First-principles data

Experimentally, CaTiO3 (Pnma) has a volume of 11.18 Å³/atom (diffraction). We ran SOGGA on cubic CaTiO3 [Pm-3m] and found that its volume is 11.3 A^3/atom.